DFT results

Calculations on Ba2InTeO6 (Fm-3m) with r2SCAN yield a net spin moment of 0.0 Bohr magnetons per atom.
Calculations on AgVS2 (C2/m) with r2SCAN yield a hull distance of 13 meV per atom, a cohesive energy of the solid of 4.17 eV per atom and a calculated density of 5.04 g/cm³.
Calculations on C4H4BI3N2 (P-1) with rVV10 yield an average volume per atom of 17 A^3/atom.
Calculations on TiMnFe (Imma) with r2SCAN yield an average QTAIM atomic volume of Ti of 11.1 Å3, an average QTAIM atomic volume of Mn of 14.4 Å3 and an average QTAIM atomic volume of Fe of 14.9 Å3.
Calculations on trigonal TiTe2 (0001) with a cubic Bi2Ru2O7 (111) overlayer with r2SCAN+rVV10 yield an ideal work of separation of 0.74 J m-2, a smallest cross-interface atomic separation of 2.88 angstrom and a contact potential difference Φ(film) − Φ(substrate) of -1.21 eV.
With PBEsol+D3(BJ), we obtain for Ga3AlPAs3 (Amm2) a lowest optical-branch frequency at the BZ center (negative for an imaginary mode) of 55.17 cm-1.
Calculations on C14H12CoN8 (P-1) with r2SCAN+rVV10 shifted to the HSE06 gap yield a RI (long-wavelength limit) of 1.91, an ε_inf of 3.65, a refractive index n (λ = 589 nm) of 1.98, a double refraction at long wavelengths of 0.529, a birefringence at 589 nm of 0.591 and a reciprocal dispersive power of 16.
Calculations on Ag3AuSe2 (R32) with r2SCAN yield an average volume per atom of 22 A^3/atom. Experiment gives Ag3AuSe2 (I4132) a volume of 20.52 Å³/atom (diffraction).
With r2SCAN+U, we obtain for La3GdCu2O8 (P4mm) a hull distance of 7 meV per atom and a calculated density of 7.04 g/cm³.
With r2SCAN, we obtain for NaLi2TaO4 (I-42m) a hull distance of 69 meV per atom, a cohesive energy of the solid of 5.52 eV per atom, a calculated density of 4.92 g/cm³ and a formation energy with SOC of -2.578 eV per atom.
With r2SCAN+rVV10, we obtain for CrNpSe4 (P2/m) a m*_DOS,h of 8.3 m₀, a 300 K effective density of valence-band states NV of 6e+20 cm^-3 and a ΔE to next VB (same spin) of 0.17 eV.
Calculations on ZrV2Pd9 (R-3m) with r2SCAN yield an average volume per atom of 15 A^3/atom.
With r2SCAN, we obtain for MgPdZnGa2 (P2_1/m) a modulus of the palladium nuclear quadrupole coupling e²Qq/h of 36.2 MHz, a frequency of the uppermost Pd NQR line of 10.9 MHz, a zz component of the Zn electric-field-gradient tensor in its principal axis system of -1.15 ×10²¹ V/m², an electric field gradient asymmetry η at the zinc nucleus of 0.96, a modulus of the zinc nuclear quadrupole coupling e²Qq/h of 3.38 MHz and a frequency of the uppermost Zn NQR line of 0.901 MHz.
Calculations on Ni on Al's site in wurtzite AlN (P63mc) with r2SCAN with HSE06 band edges yield a transition level ε(2-/1-) measured from the VBM of 4.82 eV and a transition level ε(2-/1-) measured down from the CBM of 0.78 eV.
With r2SCAN+U shifted to the HSE06 gap, we obtain for BaSr7Mo8O24 (P2) an E_onset (direct absorption, α = 10/μm) of 1.68 eV.
With AM05, we obtain for LaAuOS (Cmme) an electron effective mass of 0.32 m₀.